Computed values

## InGaK2O4 (#10)
HSE06 hybrid DFT results
computed bandgap energy: 4.0 eV

## PuAcBa2O6 (#14)
r2SCAN meta-GGA results
computed bandgap energy: 1.4 eV

## AlZn2NO2(100) surface (#36), 4.7 Å film
DFT (PBEsol) results
computed bandgap energy: 2.1 eV

## SrIr2O4 (Pnma)
HSE06 hybrid DFT results
computed bandgap energy: 2.5 eV

## Cu3Co4 (#139)
vdW-DF-cx results
computed bandgap energy: 0.0 eV

## InSeS (#14)
HSE06 hybrid DFT results
computed bandgap energy: 2.2 eV

## C12H8N4S2 (#14)
HSE06+D3 results
computed bandgap energy: 1.3 eV

## ZrNbGe2As2 (#99), on the lattice of HfZrGe2As2
HSE06 hybrid DFT results
computed bandgap energy: 0.0 eV

## Cd5SSe3Te (#160), at 2 GPa
HSE06 hybrid DFT results
computed bandgap energy: 0.9 eV

## GaZn2Ir3(010) surface (#65), 6.4 Å film
DFT (PBEsol) results
computed bandgap energy: 0.0 eV

## BaH4O2Br2 (C2/c), (001) surface, 11.4 Å film
r2SCAN meta-GGA results
computed bandgap energy: 5.1 eV

## RuO2 (P42/mnm), +4.5% shear strain between [110] and [001]
HSE06 hybrid DFT results
computed bandgap energy: 0.0 eV
measured: unstrained RuO2 (P42/mnm): band gap = 0 eV (a metal, no gap)